Q: What does r²SCAN give for Al3Ag12Mg in P4/mmm?
A: The energy above hull is 36 meV/atom, the cohesive energy is 2.98 eV/atom, the states at Fermi level is 0.28 per eV per atom, the unenhanced Sommerfeld coefficient is 10.7 mJ/(mol K²) and the density is 8.61 g/cm³.

Q: What does r2SCAN+U give for Nb3VO8 in Cm?
A: The energy above hull is 54 meV/atom, the states at Fermi level is 0.17 per eV per atom, the unenhanced Sommerfeld coefficient is 4.8 mJ/(mol K²) and the density is 4.76 g/cm³.

Task: estimate the r²SCAN result for PtMg2Ag3O6 in C2/m.
Answer: energy above hull 0.0 meV/atom, cohesive energy 4.18 eV/atom, states at Fermi level 0.58 per eV per atom, unenhanced Sommerfeld coefficient 16.6 mJ/(mol K²), density 7.35 g/cm³ and formation energy with spin-orbit coupling -1.297 eV/atom

Task: estimate the r²SCAN result for TaCuCa2O6 in P21/m.
Answer: energy above hull 97 meV/atom, cohesive energy 5.90 eV/atom, states at Fermi level 0.05 per eV per atom, unenhanced Sommerfeld coefficient 1.3 mJ/(mol K²), density 5.88 g/cm³ and formation energy with spin-orbit coupling -2.596 eV/atom

Q: What does r²SCAN give for Rh6RuV in P4/mmm?
A: The energy above hull is 59 meV/atom, the cohesive energy is 5.61 eV/atom, the states at Fermi level is 0.90 per eV per atom, the unenhanced Sommerfeld coefficient is 16.96 mJ/(mol K²) and the density is 11.7 g/cm³.

Task: estimate the r²SCAN result for Zn2Ag3Sc4 in C2/m.
Answer: energy above hull 92 meV/atom, cohesive energy 3.32 eV/atom, states at Fermi level 0.61 per eV per atom, unenhanced Sommerfeld coefficient 13.05 mJ/(mol K²) and density 6.18 g/cm³

Q: What does r²SCAN give for CoSc3La in Pm-3m?
A: The energy above hull is 53 meV/atom, the cohesive energy is 4.21 eV/atom, the states at Fermi level is 0.98 per eV per atom, the unenhanced Sommerfeld coefficient is 11.50 mJ/(mol K²) and the density is 4.49 g/cm³.

Q: What does r²SCAN give for GaMnMo in I4mm?
A: The energy above hull is 144 meV/atom, the cohesive energy is 3.96 eV/atom, the states at Fermi level is 0.53 per eV per atom, the unenhanced Sommerfeld coefficient is 3.75 mJ/(mol K²) and the density is 8.51 g/cm³.

Task: estimate the r2SCAN+rVV10 result for PuAgRbSeS2 in P21/m.
Answer: energy above hull 18 meV/atom, cohesive energy 4.12 eV/atom, states at Fermi level 0.33 per eV per atom, unenhanced Sommerfeld coefficient 4.62 mJ/(mol K²), density 5.88 g/cm³ and formation energy with spin-orbit coupling -1.372 eV/atom

Q: What does r2SCAN+rVV10 give for Fr2CrAs2 in Ibam?
A: The energy above hull is 23 meV/atom, the states at Fermi level is 0.67 per eV per atom, the unenhanced Sommerfeld coefficient is 7.90 mJ/(mol K²), the density is 5.86 g/cm³ and the formation energy with spin-orbit coupling is -0.446 eV/atom.

Q: What does r²SCAN give for Ba2Sr5Au4 in C2/m?
A: The energy above hull is 29 meV/atom, the cohesive energy is 3.03 eV/atom, the states at Fermi level is 0.55 per eV per atom, the unenhanced Sommerfeld coefficient is 14.2 mJ/(mol K²), the density is 6.13 g/cm³ and the formation energy with spin-orbit coupling is -0.603 eV/atom.

Q: What does r²SCAN give for Ga2ZnRh3 in P4/mmm?
A: The energy above hull is 16 meV/atom, the cohesive energy is 4.61 eV/atom, the states at Fermi level is 0.22 per eV per atom, the unenhanced Sommerfeld coefficient is 3.06 mJ/(mol K²) and the density is 10.6 g/cm³.

Q: What does r²SCAN give for GaCrV in P3m1?
A: The energy above hull is 94 meV/atom, the cohesive energy is 3.78 eV/atom, the states at Fermi level is 0.34 per eV per atom, the unenhanced Sommerfeld coefficient is 2.37 mJ/(mol K²) and the density is 7.07 g/cm³.

Task: estimate the r²SCAN result for FeNi3P2 in Ibam.
Answer: energy above hull 67 meV/atom, cohesive energy 4.65 eV/atom, states at Fermi level 0.26 per eV per atom, unenhanced Sommerfeld coefficient 3.66 mJ/(mol K²) and density 7.30 g/cm³

Q: What does r²SCAN give for Ga3VTi2 in Immm?
A: The energy above hull is 60 meV/atom, the cohesive energy is 4.16 eV/atom, the states at Fermi level is 0.50 per eV per atom, the unenhanced Sommerfeld coefficient is 7.02 mJ/(mol K²) and the density is 6.28 g/cm³.

Task: estimate the r²SCAN result for Heusler FeCo2Si.
Answer: energy above hull 0.0 meV/atom, cohesive energy 5.11 eV/atom, states at Fermi level 0.17 per eV per atom, unenhanced Sommerfeld coefficient 1.56 mJ/(mol K²) and density 7.63 g/cm³

Measurements on Cr6YGe6 (P6/mmm) find a Sommerfeld coefficient of 66 mJ/(mol K²) (at low temperatures, by heat-relaxation calorimetry, on a single crystal).
Task: estimate the r²SCAN result for Cr6YGe6 in Amm2.
Answer: energy above hull 0.0 meV/atom, cohesive energy 3.91 eV/atom, states at Fermi level 0.31 per eV per atom, unenhanced Sommerfeld coefficient 9.6 mJ/(mol K²) and density 6.75 g/cm³

Task: estimate the r²SCAN result for IrV9 in C2/m.
Answer: energy above hull 0.0 meV/atom, cohesive energy 5.17 eV/atom, states at Fermi level 1.15 per eV per atom, unenhanced Sommerfeld coefficient 27.1 mJ/(mol K²), density 8.17 g/cm³ and formation energy with spin-orbit coupling -0.252 eV/atom

Task: estimate the r²SCAN result for ordered Mg1.5Zn3.5Ga in R-3m.
Answer: energy above hull 72 meV/atom, cohesive energy 1.81 eV/atom, states at Fermi level 0.28 per eV per atom, unenhanced Sommerfeld coefficient 3.90 mJ/(mol K²) and density 5.62 g/cm³

Task: estimate the r²SCAN result for Fe2CoGa in F-43m.
Answer: energy above hull 69 meV/atom, cohesive energy 4.34 eV/atom, states at Fermi level 0.69 per eV per atom, unenhanced Sommerfeld coefficient 6.52 mJ/(mol K²) and density 8.49 g/cm³

Q: What does r²SCAN give for Pt6Ru3La14 in P3m1?
A: The energy above hull is 20 meV/atom, the cohesive energy is 5.49 eV/atom, the states at Fermi level is 0.89 per eV per atom, the unenhanced Sommerfeld coefficient is 48.5 mJ/(mol K²), the density is 8.61 g/cm³ and the formation energy with spin-orbit coupling is -0.775 eV/atom.

Q: What does r²SCAN give for ZnCuY3 in Cmcm?
A: The energy above hull is 38 meV/atom, the cohesive energy is 3.77 eV/atom, the states at Fermi level is 0.72 per eV per atom, the unenhanced Sommerfeld coefficient is 8.45 mJ/(mol K²) and the density is 5.45 g/cm³.

Task: estimate the r2SCAN+U result for CuCo2Fe3(PO4)6 in P1.
Answer: energy above hull 95 meV/atom, states at Fermi level 0.12 per eV per atom, unenhanced Sommerfeld coefficient 10.1 mJ/(mol K²) and density 3.61 g/cm³

Task: estimate the r²SCAN result for Rh5Ni2 in I4/mmm.
Answer: energy above hull 31 meV/atom, cohesive energy 5.19 eV/atom, states at Fermi level 1.23 per eV per atom, unenhanced Sommerfeld coefficient 20.30 mJ/(mol K²) and density 11.58 g/cm³